Simulation summary

| formula | symmetry | system | measured | method | result |
|---|---|---|---|---|---|
| HfZr2Pt4Bi4 | Aem2, orthorhombic | - | - | PBEsol | ΔE relative to the I-42m configuration 4.246 meV atom⁻¹ |
| Pb6B10O21 | P-1 | - | - | r2SCAN | linear pressure coefficient of E_g 33.8 meV/GPa; computed band gap volume deformation potential -1.15 eV; computed change in the smallest direct energy gap per unit volumetric strain -0.29 eV; bulk modulus B 34.0 GPa |
| La2Fe2S5(100) slab | Cmc2_1, orthorhombic | La2Fe2S5 termination above La2Fe2S5, from the bulk band edges | - | r2SCAN | VBM depth below vacuum 4.15 eV |
| interface of In0.375Ga0.625As0.5625Sb0.4375 with Al0.8125Ga0.1875As0.6875Sb0.3125, strained to InP (001) | - | - | - | HSE06 + spin-orbit coupling | conduction band offset of Al0.8125Ga0.1875As0.6875Sb0.3125 with respect to In0.375Ga0.625As0.5625Sb0.4375 0.570 eV; valence band offset of In0.375Ga0.625As0.5625Sb0.4375 with respect to Al0.8125Ga0.1875As0.6875Sb0.3125 0.530 eV; computed energy gap of In0.375Ga0.625As0.5625Sb0.4375 0.423 eV; computed energy gap of Al0.8125Ga0.1875As0.6875Sb0.3125 1.523 eV |
| ringwoodite (dimagnesium silicate) | - | Bi_Mg defect, Bi doping level: 6.25% | - | DD-r²SCANH | computed energy gap between occupied and unoccupied states 3.533 eV; M_tot per cell 1 Bohr magnetons; maximum local spin moment 0.310 Bohr magnetons |
| RuAs4 | P-1 | - | - | r2SCAN | conduction-band effective mass 0.49 m0 |
| interface of KxAg1−xTaO3 (x = 0.5) with Ba0.5Pb0.5Zr0.5Ge0.5O3, strained to PbSn0.75Ti0.25O3 (001) | - | - | - | a dielectric-dependent hybrid + spin-orbit coupling | valence band offset of K0.5Ag0.5TaO3 with respect to Ba0.5Pb0.5Zr0.5Ge0.5O3 -0.242 eV; computed energy gap of K0.5Ag0.5TaO3 3.562 eV; computed energy gap of Ba0.5Pb0.5Zr0.5Ge0.5O3 4.459 eV |
| ScTaIr2Sb2 | Pmn2_1, orthorhombic | - | - | HSE06 + spin-orbit coupling | intrinsic thermopower at 600 K 4 μV K⁻¹; intrinsic thermopower at 900 K -17 μV K⁻¹ |
| RuAs2(010) on top of BAs(110) | - | - | - | r²SCAN+rVV10 | work of separation W_sep 1.20 J m-2; shortest distance across the interface 2.07 Å; interface dipole -0.05 eV |
| Cs3VF8 | Cm | - | - | r²SCAN+U | ΔH_f -2.93 eV per atom |
| Ca2CuZn3 | Fmmm, orthorhombic | - | - | r2SCAN | product of resistivity and electron mean free path along the least favourable axis 13.6 ×10⁻¹⁶ Ω m² |
| LuNiC2 | Amm2 | - | a = 3.451, b = 4.479, c = 5.986 Å (single crystal, 298 K, single-crystal XRD, on the paper's own axes) | revPBE | cell length a 3.508 Å; b-axis length 4.512 Å; lattice parameter c 5.989 Å |